{"formula": "(001) CuAu-type CuGaSe2 surface", "xc": "r2SCAN", "remark": "may be polar", "E_surf [J/m2]": 1.17}
{"formula": "K2PbNpCl8", "sg": "P2/m, #10", "xc": "r2SCAN+rVV10", "electron effective mass me* along the b direction [m_0]": 6.5, "a-axis electron effective mass [m_0]": 8.1}
{"formula": "RbKCdO2", "sg": "I4mm", "xc": "AK13", "effective mass of electrons [m_0]": 1.54}
{"formula": "(100) SrNiAgGe surface", "sg": "P4/nmm, #129", "case": "film thickness 5.9 Å", "xc": "r2SCAN", "remark": "doubtful: it includes the strain energy of another functional's geometry", "E_surf [J/m2]": 0.82}
{"formula": "Y8PtTe4S3", "sg": "R-3m, #166", "xc": "r2SCAN+rVV10", "remark": "metallic, and in good metals electrons carry most of the heat", "bulk-to-shear modulus ratio": 1.76, "longitudinal sound velocity [km s⁻¹]": 4.60, "vt [km s⁻¹]": 2.62, "mean sound speed [km s⁻¹]": 2.91, "Debye temperature [K]": 295, "κph,min [W/m-K]": 0.63}
{"formula": "PrCo2B2C", "sg": "I4/mmm, #139", "xc": "r2SCAN", "total mag. moment w/o 4f contribution [μB per formula unit]": 0.00}
{"formula": "CrMn2GeC", "sg": "I4/mcm, #140", "xc": "r2SCAN", "bulk elastic modulus [GPa]": 113}
{"formula": "CoC4O4·6H2O", "sg": "P21/c, #14", "xc": "r2SCAN+U+rVV10", "average partial charge on cobalt by Bader partitioning [e]": 1.47, "average partial charge on hydrogen by Bader partitioning [e]": 0.64, "average partial charge on carbon by Bader partitioning [e]": 0.86, "average partial charge on oxygen by Bader partitioning [e]": -1.26}
{"formula": "NaFeCl14", "sg": "P1, #1", "xc": "r2SCAN+rVV10", "main component Vzz of the EFG tensor at Na [×10²¹ V/m²]": -0.62, "Na quadrupolar asymmetry parameter ηQ": 0.09, "Na quadrupolar coupling constant CQ (absolute value) [MHz]": 1.57, "highest Na NQR frequency [MHz]": 0.786, "main component Vzz of the EFG tensor at Fe [×10²¹ V/m²]": 3.09, "Fe quadrupolar asymmetry parameter ηQ": 0.62}
{"formula": "Sr2Cu3O4Cl2", "sg": "I4/mmm, #139", "xc": "r2SCAN", "bandgap pressure coefficient αP [meV/GPa]": 32.5, "calculated slope of Eg versus the natural logarithm of volume [eV]": -1.41, "calculated slope of the minimum direct gap vs. ln(V/V0) [eV]": -0.75, "logarithmic derivative of the magnetic moment with respect to volume": 0.01, "K [GPa]": 43.4}
{"formula": "B2 GdZn", "xc": "r2SCAN", "total magnetic moment per atom [μB per atom]": 3.87, "experimental value": "net moment 3.68 μB/atom (at 5 K, from magnetisation curves, on a polycrystal)"}
{"formula": "NaCaLaH6", "sg": "P3", "case": "at 300 K", "xc": "r2SCAN", "median free path of the heat carriers [nm]": 6.2, "median vg (heat carriers) [km s⁻¹]": 2.4, "median phonon scattering time for heat-carrying modes [ps]": 2.2}
{"formula": "Y3TiPd12", "sg": "P4/mmm, #123", "xc": "r2SCAN", "calculated E_gap [eV]": 0.00}
{"formula": "Sc4GeN2S", "sg": "P-6m2, #187", "xc": "r2SCAN", "unscreened plasma energy of the conduction electrons [eV]": 3.51, "smallest eigenvalue of the unscreened plasma frequency tensor [eV]": 0.75, "position of the lowest plasmon resonance [eV]": 14.67, "solar absorptivity of the opaque material [%]": 50, "width of the energy range where the principal components of Re ε differ in sign [eV]": 0.15}
{"formula": "La7Fe4C9", "sg": "C2/m, #12", "xc": "r2SCAN", "total magnetic moment per atom [μB per atom]": 0.00}
{"formula": "Ta4AlC3", "sg": "P63/mmc, #194", "xc": "r2SCAN", "density of states at the Fermi level [per eV per atom]": 0.35}
{"formula": "PdUSe4", "sg": "P2/m, #10", "xc": "HSE06", "calculated lowest direct bandgap [eV]": 0.32}
{"formula": "Cd3HgBe2Te6", "sg": "P3m1, #156", "xc": "SevenNet-0+D3(BJ) (machine-learned potential)", "lowest Γ-point phonon frequency excluding acoustic modes (imaginary reported as negative) [cm^-1]": 12.30}
{"formula": "La2Pd4Ga3Al", "sg": "P-4m2, #115", "xc": "r2SCAN", "width of the energy range where the principal components of Re ε differ in sign [eV]": 0.00, "average interband ε₂ between 800 and 2500 nm": 40}
{"formula": "Ba3Zn2As4", "sg": "C2/m, #12", "xc": "HSE06 + spin-orbit coupling", "intrinsic thermopower along the third most conductive direction at 300 K [μV/K]": 13, "intrinsic thermopower along the third most conductive direction at 600 K [μV/K]": 43, "intrinsic thermopower along the third most conductive direction at 900 K [μV/K]": 72}
{"formula": "Pt4Cu3", "sg": "R3, #146", "case": "uniaxial strain ε = -0.5% along [1-100]", "xc": "PET-MAD-S 1.6 (machine-learned potential)", "energy difference ΔE with respect to the unstrained lattice [meV atom⁻¹]": 0.172, "σ (uniaxial, tension positive) [GPa]": -0.795}
{"formula": "Cu2MgTe3", "sg": "P21/m, #11", "xc": "r2SCAN+rVV10", "heat of formation [eV per atom]": -0.28}
{"formula": "C20H39N5O7", "sg": "P1, #1", "xc": "r2SCAN+rVV10", "convex hull distance ΔE_hull [meV atom⁻¹]": 129, "cohesive energy of the solid [eV per atom]": 4.41, "theoretical density [g/cc]": 1.35}
{"formula": "Zr4Ti2Ga3N3", "sg": "C2/c, #15", "xc": "r2SCAN", "plasma frequency [eV]": 2.84, "root-mean-square Fermi velocity [×10⁵ m/s]": 3.53, "bulk resistivity × electron mean free path [×10⁻¹⁶ Ω m²]": 23.3, "smallest principal plasma frequency [eV]": 2.51, "maximum Drude plasma frequency [eV]": 3.02, "resistivity–mean free path product along the best axis [×10⁻¹⁶ Ω m²]": 21.2}
{"formula": "MgBeSi2P4", "sg": "I-4, #82", "xc": "r2SCAN", "theoretical density [g/cc]": 2.36, "energy above the convex hull of competing phases [meV atom⁻¹]": 54, "cohesive energy of the solid [eV per atom]": 3.98}
{"formula": "SrTe3O8", "sg": "C2/c, #15", "xc": "r2SCAN", "effective electron mass at 10° to the a* axis [m_0]": 0.35, "electron effective mass me* at 10° from c [m_0]": 0.88, "electron effective mass me* along the b direction [m_0]": 1.1}
{"formula": "Ag2ScInS4", "sg": "I-4, #82", "xc": "TASK", "effective mass of electrons [m_0]": 0.96}
{"formula": "LiLaS2", "sg": "P21/c, #14", "case": "at 300 kelvin", "xc": "r2SCAN", "50% quantile of the κL-weighted phonon frequency distribution for a 100 nm grain size [cm^-1]": 49, "90% quantile of the κL-weighted phonon frequency distribution for a 100 nm grain size [cm^-1]": 111}
{"formula": "C12H14CaN8", "sg": "P21/c", "xc": "r2SCAN+rVV10", "elastic stiffness C11 [GPa]": 27.6, "elastic stiffness C12 [GPa]": 13.2, "elastic stiffness C13 [GPa]": 7.3, "elastic stiffness C22 [GPa]": 23.7, "elastic stiffness C23 [GPa]": 14.8, "elastic stiffness C33 [GPa]": 30.1}
{"formula": "La2ZnIn8", "sg": "P4/mmm", "xc": "r2SCAN", "avg. Bader vol. (La) [Å^3]": 23.8, "avg. Bader vol. (Zn) [Å^3]": 17.7, "avg. Bader vol. (In) [Å^3]": 27.8}
{"formula": "Al5P2As2Sb", "sg": "R3m, #160", "case": "using the Ga5P2As2Sb cell parameters", "xc": "LDA", "calculated minimum direct band gap [eV]": 0.817}
{"formula": "BaNi2As4", "sg": "I4/mmm, #139", "xc": "r2SCAN", "4p orbital population per As atom (occupied states)": 3.7, "normalized first moment of the occupied As 4p projected density of states about EF [eV]": -3.99}